Simulation summary

chalcopyrite As2BeSi / Boltzmann equation in r2SCAN+rVV10 / r2SCAN BTE coherent share of κ_lat at 300 K 0.34 % / r2SCAN+rVV10 anisotropy ratio (max/min) of the lattice thermal conductivity at 300 K 1.02 / lowest directional κ_L at 300 K (r2SCAN+vdW) 126.68 W/m-K / mean phonon Γ/ω (r2SCAN+vdW, 300 K) 0.2 % / Tr(κ_L)/3 at 300 K from DFT (r2SCAN) and the Boltzmann transport equation 127.60 W/m-K
Hg2Zn3S4Se (Imm2), on the lattice of Cd2Zn3S4Se / PBEsol / calculated bandgap energy 0.49 eV
AtCl4Tl5 (#12) / r2SCAN+rVV10 shifted to the HSE06 gap / n(0) 2.26 / electronic dielectric constant 5.11 / refractive index at 589 nm 2.41 / birefringence in the long-wavelength limit 0.009 / optical anisotropy Δn (589 nm) 0.013 / Abbe value 9.5
B36CCa3Ge9 (#160) / r2SCAN / magnetic moment per atom 0.00 μB per atom
Co2MnV (#123) / r2SCAN / unscreened intraband plasma energy 4.02 eV / minimum unscreened plasma energy over polarizations 3.89 eV / energy of the lowest plasmon mode 12.65 eV / solar absorptivity of the opaque material 39 % / luminous transmittance T_lum for a 10 nm thin film 12 % / hyperbolic spectral bandwidth Δ(ħω) 0.00 eV
CaRh2 (Fd-3m) / r2SCAN / intraband plasma frequency Ω_p 4.8 eV / ⟨v_F²⟩^(1/2) 0.36 ×10⁶ m/s / N(E_F) for both spins 1.21 per eV per atom / Eliashberg coupling constant λ 1.76 / electron–phonon transport coupling constant λ_tr 1.64 / phonon energy at 50% of the integrated transport EPC strength λ_tr 11 meV; vs lab value: electron–phonon coupling constant 0.63 (polycrystal, by McMillan's formula, McMillan equation)
CaF4Mn (#15) / r2SCAN+U / onset of opposite-spin states below the top of the valence band 2.66 eV / E_CBM(opposite spin) − E_CBM 0.70 eV
Pt4Au (Immm) / r2SCAN / ρλ along the worst axis 11.7 ×10⁻¹⁶ Ω m²
Cl5RbSn2 (#140) / r2SCAN+rVV10 / Pugh ratio (K/G) 1.53 / longitudinal wave speed c_L 2.93 km/s / transverse wave speed c_T 1.73 km/s / v_m 1.92 km/s / Debye temperature (Θ_D) 188 K / minimum lattice thermal conductivity 0.39 W/m-K
In2LaS4 (#65) / HSE06 (remark: doubtful: it includes the strain energy of another functional's geometry) / heat of formation -1.04 eV per atom
MgMoTeO6 (P21212), electrons / HSE06+SOC / maximum S²σ/τ at 300 K 14 ×10¹⁰ W/(m K² s) / maximum S²σ/τ at 600 K 35 ×10¹⁰ W/(m K² s) / maximum S²σ/τ at 900 K 47 ×10¹⁰ W/(m K² s)
Cl6CsIn2Rb (#8) / r2SCAN / volume 37.2 Å3/atom
B6MnO18Sr6Y (#2), (3-10) slab, terminated by 2 O, with O beneath / r2SCAN+U / offset of occupied surface levels above the VB edge 0.62 eV / onset of empty surface states below the bulk CB edge 0.20 eV / tensile surface stress τ averaged over in-plane directions 1.1 N/m
B2 SmTl / r2SCAN / Sm phonon band center 85 cm⁻¹ / Tl phonon band center 62 cm⁻¹
Cr4NiS8Zn (#216) / r2SCAN and HSE06 / electronic dielectric constant 8.22 / lattice contribution to the static dielectric constant 3.14 / refractive index n 2.87 / linear birefringence 0.000 / below-bandgap Fresnel reflectance 0.233 / α_e 41.3 Å³ per formula unit
Ag2BaGeS2Se2 (#42) / r2SCAN+SOC / r2SCAN band gap with spin-orbit coupling 0.68 eV
amorphous Sb57Te28Se15 / r2SCAN+rVV10 (remark: a learned potential made the glass; its conductivities tend to be high) / Cahill-Pohl minimum thermal conductivity at 300 K 0.26 W/m-K / Cahill minimum lattice thermal conductivity κ_min at high temperature 0.27 W/m-K / longitudinal speed of sound 2.34 km/s / transverse elastic wave velocity 1.29 km/s
BaIrTe (#187) / HSE06 / electronic density of states near the Fermi level (within about 0.2 eV) 0.546 states/eV per atom
LaRbS2 (#166) / r2SCAN+rVV10 / rms thermal displacement of Rb atoms parallel to c at 298 K 0.114 Å / Rb RMS displacement ⊥ c at 298 K 0.136 Å / rms thermal displacement of La atoms parallel to c at 298 K 0.104 Å / La RMS displacement ⊥ c at 298 K 0.084 Å / rms thermal displacement of S atoms parallel to c at 298 K 0.105 Å / S RMS displacement ⊥ c at 298 K 0.100 Å
hexagonal La2O3 (P-3m1), F on O's site next to Zr on La's site / HSE06 / trap level E_t − E_v (2+/+) 4.62 eV / trap depth E_c − E_t (2+/+) 0.68 eV / trap level E_t − E_v (+/0) 4.65 eV / trap depth E_c − E_t (+/0) 0.66 eV
CN (#58), (010) slab, 7.9 Å thick / HSEsol / calculated bandgap energy 0.00 eV
As2BaSr (#189) / r2SCAN+rVV10 / average Bader volume per Ba atom 29.1 Å3 / average Bader volume per Sr atom 22.6 Å3 / average Bader volume per As atom 40.7 Å3
ZrNiAl (Pnma) / r2SCAN / zz component of the Zr electric-field-gradient tensor in its principal axis system 5.93 ×10²¹ V/m² / η_Q(Zr) 0.41 / magnitude of the Zr quadrupole coupling constant 25.2 MHz / highest nuclear quadrupole resonance frequency of zirconium 7.34 MHz / zz component of the Ni electric-field-gradient tensor in its principal axis system 3.50 ×10²¹ V/m² / η_Q(Ni) 0.75
Rb2KAgO (P4/mmm) / r2SCAN+rVV10 / m_e* (∥ ab) 0.34 m₀ / m_e* along c 0.46 m₀